Calculated properties

crystal  symmetry  theory  result  experimental value
30R-zinc(II) sulfide  R3m  r2SCAN meta-GGA  hole effective mass m$_{h}$* in the (001) plane 1.0 m₀; hole eff. mass (c direction) 1.6 m₀  ZnS (P63mc): hole mass = 1.4 m_e (along c, top); ZnS (α, P63mc): hole mass = 0.5 m_e (in the basal plane)
W$_{3}$CeCs$_{2}$O$_{12}$  R$\bar{3}$m  r2SCAN meta-GGA  hole effective mass m$_{h}$* in the (001) plane 3.6 m₀; hole eff. mass (c direction) 1.5 m₀  -
WP$_{5}$O$_{15}$  P2$_{1}$/m  r²SCAN+U+rVV10  effective mass of holes in the a direction 4.2 m₀  -
C$_{12}$H$_{13}$N$_{3}$O$_{2}$S  P$\bar{1}$  r²SCAN+rVV10  m$_{h}$* (8° from a) 1.8 m₀; hole effective mass at 9° from the normal to the ac plane 6.3 m₀; m$_{h}$ at 14° to [001] 22 m₀  -
TmNd$_{2}$K$_{3}$Se$_{6}$  C2/m  r²SCAN+rVV10  effective mass of holes in the a direction 0.53 m₀; b-axis hole effective mass 0.53 m₀; out-of-plane hole effective mass (⊥ ab) 2.8 m₀  -
Ta$_{2}$Li$_{16}$ON$_{8}$  R$\bar{3}$  r2SCAN meta-GGA  hole effective mass m$_{h}$* in the (001) plane 5.6 m₀; hole eff. mass (c direction) 3.6 m₀  -
SrAsH  P2$_{1}$/m  r2SCAN meta-GGA  b-axis hole effective mass 0.43 m₀; effective hole mass 5° away from the [10$\bar{1}$] direction 0.45 m₀; effective hole mass 17° away from the [101] direction 0.51 m₀  -
C12H30IN6NaO6  R-3  r²SCAN+rVV10  hole effective mass m$_{h}$* in the (001) plane 15 m₀; hole eff. mass (c direction) 16 m₀  -
ZnKSb  P$\bar{6}$m2  r²SCAN+rVV10  hole effective mass m$_{h}$* in the (001) plane 0.24 m₀; hole eff. mass (c direction) 5.1 m₀  -
GdUH2I4  P-6m2  r²SCAN+rVV10  hole effective mass m$_{h}$* in the (001) plane 6.1 m₀  -
CuBa$_{2}$PO  P2$_{1}$/m  r2SCAN meta-GGA  b-axis hole effective mass 0.19 m₀; out-of-plane hole effective mass (⊥ ab) 3.5 m₀; effective mass of holes in the a direction 7.3 m₀  -
K$_{2}$PS$_{5}$  P$\bar{1}$  r²SCAN+rVV10  effective hole mass 11° away from the [1$\bar{1}$$\bar{1}$] direction 1.5 m₀; hole effective mass at 24° from the normal to the ac plane 1.6 m₀; m$_{h}$* (21° from a) 3.8 m₀  -
Na5SbS4Br2  Amm2  r²SCAN+rVV10  b-axis hole effective mass 0.97 m₀; hole eff. mass (c direction) 2.5 m₀; effective mass of holes in the a direction 26 m₀  -
ZrCe$_{2}$Sr$_{3}$N$_{6}$  C2/m  r2SCAN meta-GGA  m$_{h}$* (14° from a) 1.1 m₀; b-axis hole effective mass 1.4 m₀; hole effective mass m$_{h}$* at 14° from the (001) normal 2.4 m₀  -
C$_{14}$S$_{4}$F$_{8}$  P2$_{1}$/c  r²SCAN+rVV10  b-axis hole effective mass 4.8 m₀  -
MnTeCl$_{6}$  C2/m  r²SCAN+U+rVV10  effective hole mass 13° away from the [10$\bar{1}$] direction 1.2 m₀; b-axis hole effective mass 6.7 m₀; effective hole mass 16° away from the [101] direction 7.6 m₀  -